{"formula": "Ni14RhGa", "sg": "Amm2", "xc": "DFT (r2SCAN)", "plasma frequency [eV]": 4.39, "rms Fermi velocity [×10⁵ m/s]": 2.68, "resistivity times mean free path [×10⁻¹⁶ Ω m²]": 9.01, "lowest plasma frequency [eV]": 4.08, "highest plasma frequency [eV]": 4.69, "resistivity times mean free path along best axis [×10⁻¹⁶ Ω m²]": 8.28}
{"formula": "YCu2Si2", "sg": "I4/mmm", "case": "(001) surface, ending in half a plane of Y over Si", "xc": "DFT (r2SCAN)", "tensile surface stress averaged over directions [N/m]": 0.7}
{"formula": "NiGa2SnO6(11-20) slab", "sg": "R3", "case": "O-terminated, with O and O beneath, from the bulk band edges", "xc": "hybrid DFT (HSE06)", "surface ionization energy [eV]": 8.88}
{"formula": "FeW2Cl10", "sg": "C2/c", "xc": "r2SCAN+U+rVV10", "energy above hull [meV/atom]": 21, "density [g/cm³]": 4.09}
{"formula": "V(PO4)F", "sg": "P-1", "xc": "r2SCAN+U", "mean Bader charge (V) [e]": 2.34, "mean Bader charge (P) [e]": 3.90, "mean Bader charge (O) [e]": -1.42, "mean Bader charge (F) [e]": -0.57}
{"formula": "Rh2PtNiAl4", "sg": "R-3m", "xc": "OFR2", "formation energy [eV/atom]": -0.90}
{"formula": "Sr2Mg3", "sg": "Fdd2", "xc": "DFT (r2SCAN)", "bulk modulus [GPa]": 22}
{"formula": "CaV2O6", "sg": "P-31m", "xc": "DFT (r2SCAN)", "volume [Å³/atom]": 11.8}
{"formula": "RbAsSeO6", "sg": "P312", "xc": "DFT (r2SCAN)", "energy above hull [meV/atom]": 36, "cohesive energy [eV/atom]": 3.75, "density [g/cm³]": 4.29}
{"formula": "yttrium scandate (YScO3)", "sg": "Pnma", "xc": "DFT (r2SCAN)", "electronic permittivity by r2SCAN": 4.35}
{"formula": "4H-gold", "xc": "PET-MAD-S 1.6 (machine-learned potential)", "lowest optical phonon at the zone centre (negative if imaginary) [cm⁻¹]": 30.42}
{"formula": "Ti3Cr5", "sg": "Im-3m", "xc": "AM05", "density of states within about 0.2 eV of the Fermi level [states/eV per atom]": 1.451, "spin polarisation near the Fermi level [%]": -25.15, "largest spin moment on one atom [μB]": 0.613}
{"formula": "BaIrSbO6(11-20) slab", "sg": "P312", "case": "film thickness 8.0 Å", "xc": "DFT (r2SCAN)", "surface electron affinity [eV]": 5.38}
{"formula": "AgCuF6", "sg": "R-3", "xc": "r2SCAN and HSE06", "static dielectric constant": 8.3}
{"formula": "trititanium aluminide (Ti3Al)", "sg": "Pmmn", "xc": "DFT (r2SCAN)", "density of states within about 0.2 eV of the Fermi level [states/eV per atom]": 0.816}
{"formula": "ordered In0.75Ga0.25P", "sg": "P-43m", "case": "Ga 2p3/2 core level", "xc": "hybrid DFT (HSE06)", "binding energy from the valence band top [eV]": 1113.56}
{"formula": "beta-NaFeO2-type zinc germanium nitride", "case": "electrons", "xc": "HSE06 with spin–orbit coupling", "Seebeck coefficient at 600 K (doping 1e+18 per cm³) [μV/K]": -390, "Seebeck coefficient at 600 K (doping 1e+19 per cm³) [μV/K]": -201, "Seebeck coefficient at 600 K (doping 1e+20 per cm³) [μV/K]": -65}
{"formula": "L12 Fe3Ge", "xc": "DFT (r2SCAN)", "mean on site force constant (Fe) [N/m]": 151, "mean on site force constant (Ge) [N/m]": 155}
{"formula": "YCu2GaAl", "sg": "Imm2", "xc": "DFT (r2SCAN)", "formation energy [eV/atom]": -0.43}
{"formula": "LiAmW2O8", "sg": "P2/c", "xc": "DFT (r2SCAN)", "energy above hull [meV/atom]": 10, "cohesive energy [eV/atom]": 6.15, "density [g/cm³]": 8.05, "formation energy with spin-orbit coupling [eV/atom]": -2.600}
{"formula": "Ti3Rh2IrGa3", "sg": "P-62m", "xc": "DFT (r2SCAN)", "reflectance (450 nm) [%]": 53, "reflectance (550 nm) [%]": 58, "reflectance (633 nm) [%]": 54, "reflectance (650 nm) [%]": 54}
{"formula": "m-hafnium oxide", "case": "pair made of an In-on-Hf substitution and a Sr-on-Hf substitution", "xc": "hybrid DFT (HSE06)", "remark": "the host may rearrange around In_Hf–Sr_Hf(+2); the host may rearrange around In_Hf–Sr_Hf(0)", "transition level above valence band (+2/0) [eV]": 0.22, "transition level below conduction band (+2/0) [eV]": 5.46}
{"formula": "AgPd3F9", "sg": "C2/c", "xc": "hybrid DFT (HSE06)", "calculated least direct gap [eV]": 0.49}
{"formula": "NaLiUI6", "sg": "P-31c", "xc": "r2SCAN+U", "formation energy [eV/atom]": -1.24}
{"formula": "Fe3C-type Pt3Si", "case": "dilute Ba solute", "xc": "DFT (r2SCAN)", "remark": "it replaces Si; with a chemical potential of -2.41 eV for the replaced atom", "heat of solution from its element [eV]": 1.66}
{"formula": "Zn2MnTe3", "sg": "Cc", "xc": "r2SCAN+rVV10 and PBEsol+U", "electronic permittivity": 8.20, "ionic permittivity": 2.37, "refractive index": 2.86, "birefringence": 0.012, "reflectance below the gap": 0.233, "electronic polarisability [Å³ per formula unit]": 29.4}
{"formula": "Hf3Pd5", "sg": "P4/mmm", "xc": "DFT (r2SCAN)", "plasma frequency [eV]": 4.33, "rms Fermi velocity [×10⁵ m/s]": 5.30, "resistivity times mean free path [×10⁻¹⁶ Ω m²]": 14.4, "lowest plasma frequency [eV]": 3.35, "highest plasma frequency [eV]": 4.74, "resistivity times mean free path along best axis [×10⁻¹⁶ Ω m²]": 12.0}
{"formula": "RbZn3(CO3)4", "sg": "R32", "xc": "DFT (r2SCAN)", "field gradient Vzz (Rb) [×10²¹ V/m²]": -7.40, "field gradient's asymmetry (Rb)": 0.00, "quadrupole coupling size (Rb) [MHz]": 23.9, "highest NQR line (Rb) [MHz]": 11.9, "field gradient Vzz (Zn) [×10²¹ V/m²]": 2.53, "field gradient's asymmetry (Zn)": 0.36}
{"formula": "Ca3Ga2Si3O12 garnet", "xc": "DFT (r2SCAN)", "quadrupole coupling size (O) [MHz]": 4.67, "highest NQR line (O) [MHz]": 1.35}
{"formula": "Cr3GeTe3", "sg": "P63/m", "xc": "DFT (r2SCAN)", "shear modulus [GPa]": 24, "Young's modulus [GPa]": 61}
{"formula": "Sc2Ru", "sg": "I4/mmm", "xc": "DFT (r2SCAN)", "quadrupole coupling size (Ru) [MHz]": 55.1, "highest NQR line (Ru) [MHz]": 16.5}
{"formula": "rock-salt SrO", "sg": "Fm-3m", "experimental value": "volume = 17.19 Å³/atom (298 K, diffraction)", "xc": "DFT (LDA)", "volume [Å³/atom]": 16.2}